{"formula": "rhombohedral BiI₃", "xc": "GGA-PBEsol", "mean atomic volume [Å³/atom]": 43.2, "expt.": "volume 42.23 Å³/atom (diffraction)"}
{"formula": "CoPS", "sg": "Pbca", "xc": "r2SCAN shifted to the HSE06 gap", "computed absorption onset relative to the band gap [eV]": 0.30, "photon energy hν at the 10 per micron onset of direct absorption [eV]": 2.46, "α_dir(589 nm) [per μm]": 0.00, "ideal solar conversion efficiency of a 0.5 micron thick PV cell without phonon-assisted absorption [%]": 15.5}
{"formula": "Mg₂Ag₃Au₂", "sg": "C2/m", "xc": "r²SCAN", "elastic modulus c44 [GPa]": 46.0, "elastic modulus c55 [GPa]": 27.5, "elastic modulus c66 [GPa]": 51.4, "elastic modulus c15 [GPa]": -21.8, "elastic modulus c25 [GPa]": 6.4, "elastic modulus c35 [GPa]": 11.3}
{"formula": "trigonal AgScSe₂(0001) on top of rhombohedral YOF(0001), coincidence cell 2", "xc": "r2SCAN+rVV10 with HSE06 band edges", "valence band offset of AgScSe₂ with respect to YOF [eV]": 3.52, "conduction band offset of AgScSe₂ with respect to YOF [eV]": -1.78}
{"formula": "HfCoCuIn", "sg": "F-43m", "xc": "r²SCAN", "imaginary part of the interband dielectric function at 3 eV": 12, "imaginary part of the interband dielectric function at 5 eV": 12}
{"formula": "Ba3Mn2PuO9", "sg": "P-3m1", "xc": "r2SCAN+U", "barium 5d density of states at the Fermi energy per eV per barium atom": 0.001, "manganese 3d density of states at the Fermi energy per eV per manganese atom": 0.055, "plutonium 6d density of states at the Fermi energy per eV per plutonium atom": 0.006, "plutonium 5f density of states at the Fermi energy per eV per plutonium atom": 0.097, "oxygen 2p density of states at the Fermi energy per eV per oxygen atom": 0.018}
{"formula": "La₂TiRh₄Ge₃", "sg": "P-4m2", "xc": "r²SCAN", "elastic modulus c11 [GPa]": 196, "elastic modulus c12 [GPa]": 110, "elastic modulus c13 [GPa]": 112, "elastic modulus c33 [GPa]": 186, "elastic modulus c44 [GPa]": 40.9, "elastic modulus c66 [GPa]": 58.3}
{"formula": "Mn₃Co₄Si", "sg": "Im-3m", "xc": "r²SCAN", "largest site-resolved magnetic moment [μB]": 3.05, "magnetic polarization J [T]": 1.70, "modulus of the electron spin polarization P(E_F) [%]": 92, "energetic preference for ferromagnetism over the lowest-lying alternative ordering [meV per magnetic atom]": 98}
{"formula": "triclinic CaSi₂O₅", "case": "oxygen vacancy (V_O), Wyck. 2i, x/a = 0.07, y/b = 0.2, z/c = 0.39", "xc": "DD-RSH-CAM", "(+2/0) CTL above the VBM [eV]": 5.13, "(+2/0) CTL below the CBM [eV]": 3.84, "acceptor ionization energy (0/-1) [eV]": 7.97, "(0/-1) CTL below the CBM [eV]": 1.01, "(-1/-2) CTL above the VBM [eV]": 8.21, "(-1/-2) CTL below the CBM [eV]": 0.76}
{"formula": "Ca₃NiMnO₆", "sg": "R-3c", "case": "(11-20) face, 2 Ca termination above 2 O, from the bulk band edges", "xc": "r2SCAN+U", "conduction band minimum below the vacuum level [eV]": 1.22}
{"formula": "MnCo₃Ge₂", "sg": "P-3m1", "xc": "r2SCAN+DMFT at 600 K with a fixed double counting, paramagnetic", "paramagnetic DMFT band gap [eV]": 0.0, "largest unscreened (instantaneous) local moment along one axis within DMFT [μB]": 3.57, "largest screened local moment along one axis from paramagnetic DMFT [μB]": 3.38}
{"formula": "C₆H₁₂CuN₆O₁₀", "sg": "P-1", "xc": "r2SCAN+rVV10 shifted to the HSE06 gap", "photon energy hν at the 1 per micron onset of direct absorption [eV]": 4.14, "computed absorption onset relative to the band gap [eV]": 0.07, "photon energy hν at the 10 per micron onset of direct absorption [eV]": 6.04, "α_dir(589 nm) [per μm]": 0.00, "ideal solar conversion efficiency of a 0.5 micron thick PV cell without phonon-assisted absorption [%]": 0.0}
{"formula": "Ba₃Ti₃O₈", "sg": "Cmcm", "case": "(001) face, slab: large", "xc": "RPBE", "RPBE-calculated hydrogen adsorption energy ΔE_H* [eV]": -0.41}
{"formula": "In₆AsSb₅", "sg": "Amm2", "case": "(110) face, 8.4 Å slab", "xc": "GGA-PBEsol", "electron work function [eV]": 4.20}
{"formula": "AsS₂", "sg": "P-1", "case": "n-type carriers", "xc": "r2SCAN + spin-orbit coupling", "thermopower at 600 K for a doping level of 1e+18 cm⁻³ [uV/K]": -700, "thermopower at 600 K for a doping level of 1e+19 cm⁻³ [uV/K]": -502, "thermopower at 600 K for a doping level of 1e+20 cm⁻³ [uV/K]": -306, "thermopower at 600 K for a doping level of 1e+21 cm⁻³ [uV/K]": -130}
{"formula": "Ag2Pb2US6", "sg": "C2/m", "xc": "r2SCAN+rVV10", "EFG tensor eigenvalue V_zz for Ag [×10²¹ V/m²]": -8.46, "quadrupole asymmetry parameter for silver": 0.74, "EFG tensor eigenvalue V_zz for Pb [×10²¹ V/m²]": 10.1, "quadrupole asymmetry parameter for lead": 0.33}